Computed values

| compound | space group | case | theory | remark | highest optical phonon frequency at Γ [cm^-1] | experimental value |
|---|---|---|---|---|---|---|
| Pb₂ZnS₃ | C2/m, No. 12 | - | PBEsol | without LO-TO splitting | 291 | - |
| CsCuS₄ | P2₁2₁2₁, No. 19 | - | r2SCAN+rVV10 | without LO-TO splitting | 483 | - |
| Te | R3̄, No. 148 | under 1 GPa | PBEsol | without LO-TO splitting | 128 | Te (crystalline tellurium, P3121) at ambient pressure: highest zone-centre phonon = 142 cm⁻¹ (Raman scattering) |
| YCu₄Ag | F4̄3m, No. 216 | - | GAM | without LO-TO splitting | 267 | - |
| CrVCoSi | F-43m | - | PBEsol | without LO-TO splitting | 362 | - |
| Sr3Si2B6O16 | P-1 | - | r2SCAN | without LO-TO splitting | 1378 | - |
| In4PAsSb2 | P3m1 | - | PET-OMat-S (machine-learned potential) | without LO-TO splitting | 281 | - |
| BiZnInS4 | Imma | - | r2SCAN | without LO-TO splitting | 338 | - |
| Ca₂HfZrP₄ | P2/m, No. 10 | using the Sr₂HfZrP₄ cell parameters | MACE-MPA-0 (machine-learned potential) | without LO-TO splitting | 292 | - |
| YCo₂NiB | P4/mmm, No. 123 | - | r2SCAN | without LO-TO splitting | 607 | - |
| CaLaFeSnO₆ | Pc, No. 7 | - | r2SCAN+U | without LO-TO splitting | 693 | - |
| Ba₂CdO₃ | Immm, No. 71 | - | SevenNet-0 (machine-learned potential) | without LO-TO splitting | 357 | - |
| NbPt₂ | Immm, No. 71 | - | rev-vdW-DF2 | without LO-TO splitting | 197 | - |
| W₃MoSe₈ | P6̄m2, No. 187 | +1.2% (0001) biaxial strain | GFN1-xTB (tight binding) | doubtful: it relaxed to a cell whose proportions differ from the given one's by over 8%; without LO-TO splitting | 304 | - |
| SbAsN₆ | R3, No. 146 | - | BLYP+D3(BJ)+SOC | without LO-TO splitting | 826 | - |
| Pb3Hg2Se5 | R3m | - | PET-OMAD-S (machine-learned potential) | without LO-TO splitting | 176 | - |
| NbBr₅ | P1̄, No. 2 | - | r2SCAN+rVV10 | without LO-TO splitting | 288 | - |
| InGaPSb | Pmm2, No. 25 | - | r2SCAN | without LO-TO splitting | 318 | - |
| SmZn₃P₃ | P6₃/mmc, No. 194 | - | r2SCAN | has imaginary modes; without LO-TO splitting | 350 | - |
| SrZrTeO6 | P312 | - | PBEsol | without LO-TO splitting | 668 | - |
| CTe₂ | Cmce, No. 64 | under 1.5 GPa | rVV10 | without LO-TO splitting | 1011 | - |
| Sr₂Pb₂HoCu₃O₈ | P4/mmm, No. 123 | - | r2SCAN | has imaginary modes; without LO-TO splitting | 649 | - |
| MgCd₂Zn₃Se₆ | P3m1, No. 156 | - | MACE-MPA-0 (machine-learned potential) | without LO-TO splitting | 298 | - |
| InNbO3 | R-3 | - | HSE06 | without LO-TO splitting | 784 | - |